DFT results

* orthorhombic LaRhPt [Imma]: r²SCAN absorption of a small sphere in water (400 to 700 nm) 13 μm²/μm³, absorption of a small sphere in water (700 to 1350 nm) 3.1 μm²/μm³
* (100)-oriented monoclinic Cs3Nb2SbO6F6 surface [P2/c]: r²SCAN surface energy 0.56 J/m2
* Sr2Ir3CuSn4 [P-4m2]: r²SCAN unscreened plasma energy of free electrons 3.86 eV, least unscreened plasma energy over polarisations 2.37 eV, lowest plasmon 12.88 eV, plasmonic quality −ε1/ε2 at 633 nm 0.52, sunlight absorbed by an opaque piece 37 %, daylight through a 10 nm film 37 %
* trigonal Mg6IrPd2 [P-3m1]: r²SCAN plasma frequency 5.26 eV, rms Fermi velocity 7.39 ×10⁵ m/s, resistivity times mean free path 13.9 ×10⁻¹⁶ Ω m², lowest plasma frequency 5.01 eV, highest plasma frequency 5.38 eV, resistivity times mean free path along best axis 13.5 ×10⁻¹⁶ Ω m²
* rhombohedral Ni3Si4 [R-3m]: r²SCAN phonon-limited resistivity at 300 K 11.1 μΩ cm
* monoclinic gallium(III) sulfide [Cc]: PBE0 volume 22.2 Å³/atom; vs measured: volume 21.34 Å³/atom (294 K, diffraction)
* orthorhombic silver thiophosphate [Pmn2_1], Ni at the Ag position, Wyckoff position 4b at (0.22, 0.3, 0.45): r²SCAN with HSE06 band edges transition level above valence band (+1/0) 0.67 eV, transition level below conduction band (+1/0) 1.57 eV, transition level above valence band (0/-1) 1.83 eV, transition level below conduction band (0/-1) 0.41 eV
* tetragonal SrMgAgSn2 [I-4m2], under uniaxial strain of -3% in the [001] direction: HSE03 volume 26.4 Å³/atom
* tetragonal FeZn2Al [I4/mmm]: r²SCAN nearest neighbours (Fe–Al) 2.57 Å, nearest neighbours (Zn–Zn) 2.57 Å
* trigonal Zr6CN [P-31c]: r²SCAN colour CIELAB (L*) 78, colour CIELAB (a*) -3, colour CIELAB (b*) 7, colour CIELAB (C*) 8
* tetragonal InAl2N3 [I-4m2], under uniaxial strain of -3% in the [110] direction: r²SCAN lowest optical phonon at the zone centre (negative if imaginary) 158.7 cm⁻¹, mean lattice thermal conductivity at 300 K 101.0 W/(m K), lattice thermal conductivity across the c axis at 300 K 124.7 W/(m K), mean lattice thermal conductivity at 300 K with a single isotope of each element 101.7 W/(m K)
* orthorhombic cesium 5-azidotetrazolate [P2_12_12_1]: r²SCAN hole mass (along a) 3.1 m_e
* cubic MgHfAgAu [F-43m]: r²SCAN computed band gap 0.00 eV
* Cr2S3 [P-3]: r²SCAN mean Bader charge (Cr) 1.41 e, mean Bader charge (S) -0.94 e
* monoclinic K2PaTe3 [C2/m]: r²SCAN+rVV10 energy above hull 0.0 meV/atom, cohesive energy 3.98 eV/atom, density 5.07 g/cm³, formation energy with spin-orbit coupling -1.270 eV/atom
* rhombohedral Co3PtCu [R3m]: r²SCAN lattice constant a 2.596 Å, lattice constant c 31.32 Å, density 11.86 g/cm³, mean distance to the nearest neighbour 2.500 Å, shortest distance from Cu to its first shell of neighbours 2.540 Å, longest distance from Cu to its first shell of neighbours 2.596 Å